First-principles data

1. C15 HfW2, ε_[111] = -0.5%, uniaxial: GGA-PBEsol intrinsic resistivity at 300 K 11.0 uOhm cm
2. C2MoTa in P-6m2, No. 187: GGA-PBEsol intrinsic resistivity at 300 K 30.0 uOhm cm
3. AgCu2Rh in P3m1, No. 156: GGA-PBEsol intrinsic resistivity at 300 K 9.8 uOhm cm
4. rock-salt ScS in Fm-3m, +1.6% uniaxial strain along [001]: GGA-PBEsol intrinsic resistivity at 300 K 31.9 uOhm cm; vs experimental value: unstrained ScS (Fm-3m): resistivity = 20 μΩ cm (300 K)
5. Nb2TaW in Fm-3m, No. 225: GGA-PBEsol intrinsic resistivity at 300 K 9.1 uOhm cm
6. VNbCS in R3m: GGA-PBEsol intrinsic resistivity at 300 K 26.5 uOhm cm
7. BaNNa3Sr in P3m1, No. 156: GGA-PBEsol intrinsic resistivity at 300 K 14.5 uOhm cm
8. hexagonal close-packed zinc: r²SCAN (remark: doubtful) intrinsic resistivity at 300 K 9.6 uOhm cm; vs experimental value: resistivity = 5.8 μΩ cm (hcp, 293 K)